Computed values

Q: What does r2SCAN meta-GGA give for Fe3Ge2 in P-6m2?
A: The mean atomic volume is 13.8 Å³ per atom.

Task: estimate the r2SCAN meta-GGA result for SrBe3O4 in P-62c.
Answer: mean atomic volume 10.2 Å³ per atom
When it is measured, the volume is 10.21 Å³/atom (diffraction).

Q: What does r2SCAN meta-GGA give for WGa in Cmce?
A: The mean atomic volume is 17.1 Å³ per atom.

Q: What does DFT (PBEsol) give for VPt7Ge2 in I4/mmm?
A: The mean atomic volume is 15.7 Å³ per atom.

Task: estimate the r2SCAN+U result for VOF in Pnma.
Answer: mean atomic volume 9.9 Å³ per atom

Q: What does rev-vdW-DF2 give for CoRuBr6 in C2/m (remark: doubtful)?
A: The mean atomic volume is 25.2 Å³ per atom.

Q: What does r2SCAN meta-GGA give for YCo2Ga in Pmma?
A: The mean atomic volume is 16.5 Å³ per atom.

Q: What does optPBE-vdW give for HfZr2TiO8 in P-42m (+1% biaxial strain in the (100) plane)?
A: The mean atomic volume is 11.2 Å³ per atom.

Q: What does MS1 give for barium metaantimonate in P4/mmm?
A: The mean atomic volume is 14.3 Å³ per atom.
As measured, BaSb2O6 (P-31m) has a volume of 15.59 Å³/atom (294 K, diffraction).

Task: estimate the DFT (PBEsol) result for W2MoCrC3N in P1.
Answer: mean atomic volume 9.7 Å³ per atom

Q: What does BEEF-vdW give for magnesium silicon nitride in Cm?
A: The mean atomic volume is 10.9 Å³ per atom.

Task: estimate the BEEF-vdW result for KFeO3 in R3.
Answer: mean atomic volume 13.9 Å³ per atom

Q: What does r2SCAN meta-GGA give for Li2ErTmS4 in P2/m?
A: The mean atomic volume is 19.8 Å³ per atom.

Task: estimate the DFT (PBEsol) result for La3Cu2Zn4 in C2/m.
Answer: mean atomic volume 20.8 Å³ per atom

Q: What does GAM give for Ta2MoPt in P4/mmm?
A: The mean atomic volume is 16.9 Å³ per atom.

Q: What does HSE06 hybrid DFT give for Sc3InAl2N6 in Amm2 (+2.4% uniaxial strain along [010])?
A: The mean atomic volume is 10.8 Å³ per atom.

Q: What does r2SCAN meta-GGA give for Sn3VO5 in P2_1/c?
A: The mean atomic volume is 15.9 Å³ per atom.

Task: estimate the r2SCAN meta-GGA result for La2Pt2O7 in Fd-3m.
Answer: mean atomic volume 13.3 Å³ per atom

Task: estimate the PET-MAD-S 1.6 (machine-learned potential) result for Zn2ScPd2 in C2/m.
Answer: mean atomic volume 15.8 Å³ per atom

Q: What does r2SCAN+rVV10 give for YZr2Te3 in P6_3/mmc?
A: The mean atomic volume is 25.5 Å³ per atom.

Task: estimate the DFT (PBEsol) result for MnZnB in Cmmm.
Answer: mean atomic volume 10.7 Å³ per atom

Task: estimate the PET-OMAD-S (machine-learned potential) result for NbPt5Pd2 in I4/mmm.
Answer: mean atomic volume 15.1 Å³ per atom

Q: What does r2SCAN meta-GGA give for Sn2Si3 in R-3m?
A: The mean atomic volume is 25.7 Å³ per atom.

Task: estimate the r2SCAN+rVV10 result for C8H4FN3O3 in P-1.
Answer: mean atomic volume 9.9 Å³ per atom
In experiments on C8H4FN3O3 (P-1), the volume is 10.57 Å³/atom (293 K, diffraction).